crystal, symmetry, system, theory, remark, result, lab value
Sr2Sb2O7, Fd-3m, -, HSE06 hybrid DFT, -, total magnetic moment per atom 0.00 μ_B/atom, -
Ca3(BO3)2, R-3c, "Li on Ca's site, in the growth that favours it most", r²SCAN with HSE06 band edges, further charges may be stable, energy of formation for net charge 0 with the electron chemical potential at the VBM 1.47 eV; energy of formation for net charge -1 with the electron chemical potential at the VBM 3.03 eV, -
Na2Y2HfS6, C2/m, -, r2SCAN meta-GGA, -, electron effective mass m* 0.69 m₀, -
MgS₄Zn₃, Pm, CB electrons, HSE06 with spin–orbit coupling, -, "S (900 K, doping 1e+18 cm⁻³) -442 uV/K; S (900 K, doping 1e+19 cm⁻³) -249 uV/K; S (900 K, doping 1e+20 cm⁻³) -93 uV/K", -
Na2ZrSnSe4, P2/m, -, r²SCAN+rVV10, -, avg. Bader vol. (Na) 9.6 Å³; avg. Bader vol. (Zr) 14.1 Å³; avg. Bader vol. (Sn) 21.6 Å³; avg. Bader vol. (Se) 35.2 Å³, -
AgCaO₆Se₂, C2/c, -, r2SCAN meta-GGA, -, avg. Bader vol. (Ag) 18.6 Å³; avg. Bader vol. (Ca) 12.1 Å³; avg. Bader vol. (Se) 15.7 Å³; avg. Bader vol. (O) 14.7 Å³, -
Ga3AlN4, Pm, -, r2SCAN meta-GGA, -, avg. Bader vol. (Ga) 9.1 Å³; avg. Bader vol. (Al) 3.9 Å³; avg. Bader vol. (N) 14.4 Å³, -
Ag₂BeS₄Sn, I4̄, -, r2SCAN meta-GGA, -, vibrational contribution to the free energy at 50 K 40 meV per atom; vibrational contribution to the free energy at 100 K 35 meV per atom; vibrational contribution to the free energy at 200 K 15 meV per atom; vibrational contribution to the free energy at 298 K -14 meV per atom; vibrational contribution to the free energy at 600 K -144 meV per atom; vibrational contribution to the free energy at 1000 K -376 meV per atom, -
NaO₉P₃Sr, P1̄, -, r2SCAN meta-GGA, -, average phonon frequency of the Na atoms 190 1/cm; average phonon frequency of the Sr atoms 138 1/cm; average phonon frequency of the P atoms 639 1/cm; average phonon frequency of the O atoms 521 1/cm, -
tetragonal SrSnO3, I4/mcm, (001) surface, band alignment in G0W0 (on r²SCAN's bands), from the mean of two faces 1.5 eV apart; about 1.7 eV more on a face of like energy; the crystal distorts in a learned potential, "E_vac − E_VBM (G0W0, lowest-energy surface) 6.59 eV; surface G0W0 electron affinity 2.43 eV", "SrSnO3 (Pnma): surface ionisation energy = 7.923 eV (film, 11 nm, in situ UPS)"
Ti2Pt9Ge, P4/mmm, "neutral Pt vacancy (site 3 of 4), 24-atom cell, from the pure elements", SCAN, doubtful: it includes the strain energy of another functional's geometry, E_form 1.99 eV, -
C₁₆H₁₄IN₅, P2₁, -, r²SCAN+rVV10, -, electron effective mass along the b axis 5.2 m₀; effective mass mn* for electrons 3° away from the a axis 5.9 m₀, -
CoCu₂O₄, Fd3̄m, -, "Meep, on r²SCAN+U", -, wire grid polarizer contrast ratio at 248 nm 10.0 dB; transmittance of the wire-grid polariser at a wavelength of 248 nm 42 %, -
pyrochlore O₇Ti₂Yb₂, -, -, r2SCAN meta-GGA, -, stiffness matrix element C11 366 GPa; stiffness matrix element C12 122 GPa; stiffness matrix element C44 103 GPa, -
Rh₃Y₇, P6₃mc, (101̄2) surface, r2SCAN meta-GGA, -, surface energy σ 1.10 J/m2, -
Pt₂Se₄Te₂Ti, P3̄m1, -2% uniaxial strain along [11-20], HSE06+D3(BJ), -, total magnetic moment per atom 0.03 μ_B/atom, -
Rh₅Sc₂Si₂Sn, P4/mbm, -, r2SCAN meta-GGA, -, Re(ε) at 633 nm 6.7; ε″(633 nm) 15, -
BaTiWO6, P312, -, r2SCAN meta-GGA, -, lowest optical-branch frequency at the BZ center (negative for an imaginary mode) -103.8 1/cm; mean electronic dielectric constant ε∞ 4.165; n∞ (orientational average) 2.041; double refraction (ne − no) -0.325, -
BaGe₂PtRh, I4̄m2, -, r2SCAN meta-GGA, -, wavelength at the reflectance minimum 460 nm; R at the reflectance dip 36 %, -
MoTe₆W₂, P6̄m2, "Cr_Mo defect, 1 in 4", r²SCAN+rVV10, -, unit-cell parameter a 3.534 Å; lattice parameter c 22.00 Å; mean dopant–neighbour distance over the 6 closest atoms 2.647 Å; lattice volume change on a per-atom basis -0.430 %, -
Cu2Ti3Sb(PO4)6, R3, -, r²SCAN+U, -, ΔE to next VB (same spin) 0.00 eV; E_VBM − E_VBM(opposite spin) 0.00 eV, -
Ba₅N₆Si₂, P2₁2₁2₁, -, r2SCAN meta-GGA, -, lowest formation energy of an AB + BA antisite defect pair 3.74 eV, -
palmierite-type Ba₃Nb₂O₈, -, free holes, HSE06 with spin–orbit coupling, -, "S (600 K, doping 1e+18 cm⁻³) 836 uV/K; S (600 K, doping 1e+19 cm⁻³) 638 uV/K; S (600 K, doping 1e+20 cm⁻³) 439 uV/K; S (600 K, doping 1e+21 cm⁻³) 240 uV/K", -
PbBi2Po4, R-3m, -, rVV10, -, Hill shear modulus 19.58 GPa; Hill-averaged Young's modulus 49.97 GPa; single-crystal elastic constant C11 64.20 GPa; single-crystal elastic constant C12 19.50 GPa; single-crystal elastic constant C13 28.85 GPa; single-crystal elastic constant C33 51.92 GPa, -